Formula, Space group, System, lab value, Functional, Remark, Result
MoP, P-6m2, at 6 GPa, -, r2SCAN, -, DOS near EF (about ±0.2 eV) 0.353 states/eV per atom; mean magnitude of the group velocity on the Fermi surface 6.667 10⁵ m/s; intraband plasma frequency ωp (isotropic average) 5.649 eV; intraband plasma energy for polarisation parallel to the basal plane 5.321 eV; ωp ∥ c 6.253 eV; directionally averaged resistivity–mean free path product 11.27 10⁻¹⁶ Ω m²
TeY, P-6m2, -, -, PBEsol, -, DOS near EF (about ±0.2 eV) 1.319 states/eV per atom; mean magnitude of the group velocity on the Fermi surface 2.731 10⁵ m/s; Voigt–Reuss–Hill shear modulus 38.44 GPa; E_VRH 96.63 GPa; single-crystal elastic constant C11 92.25 GPa; single-crystal elastic constant C12 44.68 GPa
CHf2N, P-3m1, -, -, PBEsol, -, DOS near EF (about ±0.2 eV) 0.293 states/eV per atom; mean magnitude of the group velocity on the Fermi surface 5.446 10⁵ m/s; intraband plasma frequency ωp (isotropic average) 4.561 eV; intraband plasma energy for polarisation parallel to the basal plane 3.803 eV; ωp ∥ c 5.786 eV; directionally averaged resistivity–mean free path product 13.81 10⁻¹⁶ Ω m²
Ga2LiSn, Fm-3m, same cell size and shape as LiAg2Sn, -, PBEsol, doubtful, DOS near EF (about ±0.2 eV) 0.501 states/eV per atom; mean magnitude of the group velocity on the Fermi surface 9.482 10⁵ m/s
PRu2, Fm-3m, -, -, PBEsol, -, DOS near EF (about ±0.2 eV) 1.216 states/eV per atom; mean magnitude of the group velocity on the Fermi surface 5.035 10⁵ m/s; Voigt–Reuss–Hill shear modulus 56.76 GPa; E_VRH 159.2 GPa; single-crystal elastic constant C11 458.4 GPa; single-crystal elastic constant C12 177.8 GPa
GeTa, P63/mmc, -, -, PBEsol, -, DOS near EF (about ±0.2 eV) 0.867 states/eV per atom; mean magnitude of the group velocity on the Fermi surface 3.896 10⁵ m/s; intraband plasma frequency ωp (isotropic average) 4.787 eV; intraband plasma energy for polarisation parallel to the basal plane 4.327 eV; ωp ∥ c 5.593 eV; directionally averaged resistivity–mean free path product 11.07 10⁻¹⁶ Ω m²
Mo2TaW, Cmm2, -, -, PBEsol, -, DOS near EF (about ±0.2 eV) 0.444 states/eV per atom; mean magnitude of the group velocity on the Fermi surface 7.082 10⁵ m/s; Voigt–Reuss–Hill shear modulus 121.0 GPa; E_VRH 316.2 GPa; intraband plasma frequency ωp (isotropic average) 6.930 eV; directionally averaged resistivity–mean free path product 8.998 10⁻¹⁶ Ω m²
AuGeLu, P63mc, pressurized to 8 GPa, -, RPBE, doubtful, DOS near EF (about ±0.2 eV) 0.135 states/eV per atom
(0 0 1)-oriented rock-salt NTh surface, -, t_film = 12.8 Å, -, LDA, -, DOS near EF (about ±0.2 eV) 0.429 states/eV per atom
TiTaCu2, P4/mmm, -, -, PBE, -, DOS near EF (about ±0.2 eV) 1.089 states/eV per atom; mean magnitude of the group velocity on the Fermi surface 2.048 10⁵ m/s; near-EF spin polarization -1.55 %; largest atomic spin magnetic moment 0.163 μ_B
L12 Al3Sc, Pm-3m, pressurized to 5 GPa, -, PBEsol, -, DOS near EF (about ±0.2 eV) 0.294 states/eV per atom; mean magnitude of the group velocity on the Fermi surface 7.835 10⁵ m/s; intraband plasma frequency ωp (isotropic average) 5.880 eV; directionally averaged resistivity–mean free path product 12.77 10⁻¹⁶ Ω m²
MgAgP, F-43m, -, -, LDA, -, DOS near EF (about ±0.2 eV) 0.053 states/eV per atom
D022 Al3Nb, -, "uniaxial ε_[110] = +2%, ε⊥ = 0", -, PBEsol, -, DOS near EF (about ±0.2 eV) 0.135 states/eV per atom; intraband plasma frequency ωp (isotropic average) 1.610 eV; directionally averaged resistivity–mean free path product 68.69 10⁻¹⁶ Ω m²; E_strain 5.961 meV/atom; axial stress under uniaxial loading (tensile positive) 5.912 GPa
As2GeMg, P3m1, -, -, PBEsol, -, DOS near EF (about ±0.2 eV) 0.283 states/eV per atom; mean magnitude of the group velocity on the Fermi surface 2.797 10⁵ m/s
Co3Mn2Pd, P3m1, -, -, r2SCAN, -, DOS near EF (about ±0.2 eV) 0.888 states/eV per atom; near-EF spin polarization -23.69 %; largest atomic spin magnetic moment 2.341 μ_B
N2Rb, I4/mmm, same cell size and shape as RbO2, -, PBE+D3, -, DOS near EF (about ±0.2 eV) 0.689 states/eV per atom; mean magnitude of the group velocity on the Fermi surface 3.185 10⁵ m/s; single-crystal elastic constant C11 31.93 GPa; single-crystal elastic constant C12 39.09 GPa; single-crystal elastic constant C13 1.13 GPa; single-crystal elastic constant C33 68.82 GPa
(11-20)-oriented H2LaNiSn surface, P63/mmc, t_film = 8.9 Å, -, PBEsol, -, DOS near EF (about ±0.2 eV) 0.547 states/eV per atom
Ge2NiPd2Si, P-4m2, -3.6% (001) biaxial strain, -, PBE, -, DOS near EF (about ±0.2 eV) 0.274 states/eV per atom
TaGa3, I4/mmm, +2.4% biaxial strain in the (001) plane, -, r2SCAN, -, DOS near EF (about ±0.2 eV) 0.184 states/eV per atom; mean magnitude of the group velocity on the Fermi surface 3.676 10⁵ m/s; intraband plasma frequency ωp (isotropic average) 2.447 eV; intraband plasma energy for polarisation parallel to the basal plane 2.549 eV; ωp ∥ c 2.229 eV; directionally averaged resistivity–mean free path product 43.27 10⁻¹⁶ Ω m²
L12 Ag3Mg, Pm-3m, -, -, r2SCAN+D3(BJ), -, DOS near EF (about ±0.2 eV) 0.271 states/eV per atom; mean magnitude of the group velocity on the Fermi surface 12.84 10⁵ m/s
Sb2SrZn2, P-3m1, -, -, PBE+D3(BJ), doubtful, DOS near EF (about ±0.2 eV) 0.038 states/eV per atom
C54 Si2Ti, Fddd, +1.5% axial strain in the [010] direction, -, PBE, -, DOS near EF (about ±0.2 eV) 0.376 states/eV per atom; E_strain 2.836 meV/atom; axial stress under uniaxial loading (tensile positive) 4.323 GPa
AsTi, P63/mmc, "uniaxial ε_[1-100] = -1.5%, ε⊥ = 0", -, PBE, -, DOS near EF (about ±0.2 eV) 0.451 states/eV per atom; E_strain 2.333 meV/atom; axial stress under uniaxial loading (tensile positive) -2.823 GPa
S2V, -, two-dimensional structure, -, LDA, -, DOS near EF (about ±0.2 eV) 0.908 states/eV per atom; largest atomic spin magnetic moment 0.006 μ_B
Cu3Au-type Ir3Nb, -, -, -, LDA, -, DOS near EF (about ±0.2 eV) 0.400 states/eV per atom; mean magnitude of the group velocity on the Fermi surface 6.093 10⁵ m/s
rhombohedral Sb, -, pressurized to 2 GPa, -, LDA, doubtful, DOS near EF (about ±0.2 eV) 0.122 states/eV per atom
TiRu, Pm-3m, on the lattice of VRu, -, optB88-vdW, -, DOS near EF (about ±0.2 eV) 0.265 states/eV per atom; mean magnitude of the group velocity on the Fermi surface 7.642 10⁵ m/s
STa, P-6m2, -, -, PBE, -, DOS near EF (about ±0.2 eV) 0.631 states/eV per atom; mean magnitude of the group velocity on the Fermi surface 6.261 10⁵ m/s
LiO2Ti, P-3m1, -, -, r2SCAN, -, DOS near EF (about ±0.2 eV) 0.356 states/eV per atom; mean magnitude of the group velocity on the Fermi surface 4.273 10⁵ m/s
fluorite-type H2La, -, -, "H2La (Fm-3m): plasma energy 3.88 eV (film, ellipsometry)", PBEsol, -, DOS near EF (about ±0.2 eV) 0.319 states/eV per atom; mean magnitude of the group velocity on the Fermi surface 5.061 10⁵ m/s; intraband plasma frequency ωp (isotropic average) 3.932 eV; directionally averaged resistivity–mean free path product 16.83 10⁻¹⁶ Ω m²
C2VW, Pmm2, -, -, LDA, -, DOS near EF (about ±0.2 eV) 0.704 states/eV per atom; mean magnitude of the group velocity on the Fermi surface 3.115 10⁵ m/s
AsCHfZr, P4/mmm, -, -, PBE, -, DOS near EF (about ±0.2 eV) 0.330 states/eV per atom; mean magnitude of the group velocity on the Fermi surface 7.224 10⁵ m/s